DFT results

formula  space group  case  method  remark  result  measured
Rb₂In₃Sb₃Te  Cm  -  r2SCAN+rVV10  -  formation energy -0.48 eV/atom  -
ordered WS₀.₂₅Se₁.₇₅  P3m1  neutral selenium vacancy (site 3 of 7), supercell size: 36 atoms  r2SCAN meta-GGA  -  calculated largest Eg near the Fermi energy 0.661 eV; calculated energy of the lowest unoccupied state relative to the highest occupied state 0.661 eV  -
GeSc2Se2Te2  Pmm2  +0.75% biaxial strain in the (010) plane  DFT (PBE)  doubtful: the gap is so narrow that the bands may be crossed or inverted  calculated band gap 0.09 eV  -
TiHfCN  P4/mmm  (110) surface, film thickness 9.0 Å  PET-OMat-S (machine-learned potential)  -  specific surface energy 1.22 J/m2  -
Ba2MgBiSb  Cmc21  -  HSE06 hybrid DFT  -  atomic volume 39.4 A^3/atom  -
wurtzite gallium mononitride  P6₃mc  -  r2SCAN meta-GGA  -  atomic volume 11.4 A^3/atom  volume = 11.52 Å³/atom (diffraction)
shandite-type Ni₃Pb₂Se₂  -  -  r2SCAN meta-GGA  the magnetic order is undecided  net magnetization 0.04 μ_B/atom  -
BiSbSTe₂  -  2D sheet, bilayer, parallel stacking, Te over Te  r2SCAN+D3(BJ)  -  interlayer binding energy Eb of the two sheets 0.319 J/m2  -